Simulation summary

[r²SCAN+rVV10 with HSE06 band edges] rhombohedral RbYS2(0001)/cubic Ge(100) interface: valence offset (film less substrate) = -0.55 eV, conduction offset (film less substrate) = 2.00 eV
[DD-RSH-CAM] SrMg2Sb2 (P-3m1), Sb vacancy (remark: further charges may be stable): transition level above valence band (+1/0) = 1.59 eV, transition level below conduction band (+1/0) = 0.02 eV
[r²SCAN+rVV10] Sr12Bi4PN3 (Im-3m): mean Bader basin volume (Sr) = 21.2 Å³, mean Bader basin volume (Bi) = 62.7 Å³, mean Bader basin volume (P) = 35.0 Å³, mean Bader basin volume (N) = 21.8 Å³
[r²SCAN+SOC] tetragonal Rb2SiBrCl5 (I4mm): r2SCAN gap with the coupling = 2.96 eV
[PBEsol] rhombohedral Sb2B3P4As (R3m), at the lattice parameters of Al2B3P4As: lowest optical phonon at the zone centre (negative if imaginary) = -71.61 cm⁻¹
[HSE06] cubic K2SiF6 (Fm-3m): calculated least direct gap = 9.91 eV, calculated band gap with spin-orbit coupling = 9.90 eV; vs experiment: optical gap 9.6 eV (powder, 7.3 K, exciton peak in synchrotron VUV luminescence excitation spectrum)
[r2SCAN] hexagonal Hf3CuAu2Al3 (P-62m): field gradient Vzz (Hf) = -16.0 ×10²¹ V/m², field gradient's asymmetry (Hf) = 0.90, quadrupole coupling size (Hf) = 1304 MHz, highest NQR line (Hf) = 255 MHz, field gradient's asymmetry (Cu) = 0.00
[r²SCAN+rVV10] trigonal RhSeCl (P3m1): mean Bader charge (Rh) = 0.51 e, mean Bader charge (Se) = -0.02 e, mean Bader charge (Cl) = -0.49 e
[r2SCAN] orthorhombic Sr2Mg5Au3 (Cmc2_1): states at the Fermi level per eV per atom of its element (Sr 4d) = 0.87, states at the Fermi level per eV per atom of its element (Au 5d) = 0.044
[r²SCAN+rVV10] rhombohedral La2GeI2 (R-3m): elastic constant (C11) = 60.9 GPa, elastic constant (C12) = 16.8 GPa, elastic constant (C13) = 11.8 GPa, elastic constant (C33) = 30.6 GPa, elastic constant (C44) = 9.5 GPa, elastic constant (C14) = -4.1 GPa
[PBEsol] monoclinic SrTaP2O8 (C2/m), (001)-plane biaxial strain: -1%: lowest optical phonon at the zone centre (negative if imaginary) = 19.00 cm⁻¹
[r2SCAN] orthorhombic Ag5Al7 (Amm2): electrons per atom (filled shells, Ag 4d) = 9.7, band centre from the Fermi level (filled shells, Ag 4d) = -5.87 eV, electrons per atom (filled shells, Al 3p) = 2.3, band centre from the Fermi level (filled shells, Al 3p) = -4.30 eV
[r2SCAN] tetragonal SrBiMn2ScO3 (I4mm): shear modulus = 46 GPa, Young's modulus = 117 GPa
[a hybrid's calculation of manganese's light (HSE06 ΔSCF on r²SCAN+U's structure, scaled to measurement)] tetragonal Sr3AlO4F (I4/mcm): energy of Mn²⁺'s emission = 1.83 eV
[r²SCAN+rVV10] monoclinic C4H10BN3 (P2_1/c): mean Bader charge (C) = 0.59 e, mean Bader charge (H) = -0.12 e, mean Bader charge (B) = 1.86 e, mean Bader charge (N) = -1.00 e
[r2SCAN] orthorhombic V3Mn4Ge (Pmmm): plasma frequency = 3.28 eV, rms Fermi velocity = 4.31 ×10⁵ m/s, resistivity times mean free path = 21.4 ×10⁻¹⁶ Ω m², lowest plasma frequency = 2.74 eV, highest plasma frequency = 4.07 eV, resistivity times mean free path along best axis = 15.8 ×10⁻¹⁶ Ω m²
[HSE06] Ba7Ir6O19 (C2/m): electron mass in the lightest direction = 3.9 m_e, electron density of states mass = 11 m_e, effective density of conduction states at 300 K = 9.2e+20 per cm³, hole mass = 3.5 m_e, hole mass in the lightest direction = 2.1 m_e, hole mass in the heaviest direction = 14 m_e
[r²SCAN+U] tetragonal CoFe2F8 (I-42m): field gradient Vzz (Co) = 4.57 ×10²¹ V/m², field gradient's asymmetry (Co) = 0.00, quadrupole coupling size (Co) = 46.4 MHz, highest NQR line (Co) = 9.95 MHz, field gradient Vzz (Fe) = -2.22 ×10²¹ V/m², field gradient's asymmetry (Fe) = 0.73
[N12] rhombohedral Co3Cu2Al2 (R3m), (11-20) surface, 6.5 Å thick (remark: doubtful: it includes the strain energy of another functional's geometry): surface energy = 1.78 J/m2
[r²SCAN+rVV10] tetragonal KPrTe4 (P4/nbm): mean electron effective mass = 0.52 m_e
[HSE06] calcite-type AlBO3, temperature: 300: lattice thermal conductivity in its best direction at 300 K by the Boltzmann equation in HSE06 = 42.94 W/(m K), mean lattice thermal conductivity with one isotope of each element at 300 K by the Boltzmann equation in HSE06 = 42.75 W/(m K), share of the heat-carrying phonons' scattering that is by four-phonon collisions at 300 K by the Boltzmann equation in HSE06 = 3.4 %, free path beyond which half of the heat is carried at 300 K by the Boltzmann equation in HSE06 = 35.5 nm, lattice thermal conductivity along a at 300 K by the Boltzmann equation in HSE06 = 42.94 W/(m K), lattice thermal conductivity along b at 300 K by the Boltzmann equation in HSE06 = 42.94 W/(m K)
[r²SCAN+U] orthorhombic Na2UO2(BO3) (Cmcm): mean Bader charge (Na) = 0.89 e, mean Bader charge (U) = 2.84 e, mean Bader charge (B) = 2.41 e, mean Bader charge (O) = -1.41 e
[a learned potential] melt-quenched amorphous 45.2La₂O₃·38.7SiO₂·16.1Al₂O₃: density = 4.894 g/cm³, number density = 66.665 atoms/nm³, mean coordination of the cations = 5.788
[r²SCAN+SOC] orthorhombic ScInTe3 (Cmc2_1), hole carriers (remark: The undoped crystal's own electrons and holes change the coefficient by 10 μV/K or more up to 10¹⁸ per cm³ at 600 K and up to 10¹⁹ at 900 K, and the second set's often at heavier doping and lower temperature too. Those values hang on the gap, and on giving electrons and holes the same relaxation time. r2SCAN usually makes a gap too narrow. HSE06 gives these bands a gap of 0.86 eV): highest power factor over relaxation time (300 K) = 3.5 ×10¹⁰ W/(m K² s), highest power factor over relaxation time (600 K) = 11 ×10¹⁰ W/(m K² s), highest power factor over relaxation time (900 K) = 18 ×10¹⁰ W/(m K² s)
[r²SCAN+rVV10] hexagonal ordered WTe0.5Se1.5 (P-6m2): calculated least direct gap slope with log volume = -1.93 eV, hydrostatic bulk modulus = 38.3 GPa
[r2SCAN] tetragonal Ba2AgCuTe2F2 (P-4m2): static dielectric constant = 15.2
[r2SCAN] hafnon (HfSiO4), boron on the silicon site complexed with a hydrogen interstitial defect: binding energy (positive if they attract) (B_Si(0) + H_i(+1) → B_Si–H_i(+1)) = 0.65 eV, binding energy (positive if they attract) (B_Si(-1) + H_i(+1) → B_Si–H_i(0)) = 1.23 eV, binding energy (positive if they attract) (B_Si(-1) + H_i(-1) → B_Si–H_i(-2)) = -0.76 eV
[r2SCAN] tetragonal TiTaNb2Co8 (P-4m2), tungsten on the niobium site, 1 out of 4 (remark: doubtful): net spin moment of the cell = 23.88 μB
[r2SCAN] rhombohedral ordered CaSe0.5S0.5 (R-3m): electrons per atom (filled shells, Se 4p) = 5.4, band centre from the valence band top (filled shells, Se 4p) = -1.39 eV, electrons per atom (filled shells, S 3p) = 5.4, band centre from the valence band top (filled shells, S 3p) = -1.76 eV
[r²SCAN+rVV10 and r²SCAN] Sb8Se3S9 (P-1): strongest infrared line = 95 cm-1, strongest infrared line's intensity = 2614 km/mol, total infrared intensity = 14941 km/mol, highest polar longitudinal frequency = 336 cm-1
[PBEsol] monoclinic K2TeO3 (Cc): lowest optical phonon at the zone centre (negative if imaginary) = 52.25 cm⁻¹, mean electronic relative permittivity = 3.012, long-wavelength refractive index (mean over directions) = 1.736
[r²SCAN+rVV10] CsUSeS (R3m): field gradient Vzz (S) = -0.25 ×10²¹ V/m², field gradient's asymmetry (S) = 0.00, quadrupole coupling size (S) = 0.412 MHz, highest NQR line (S) = 0.206 MHz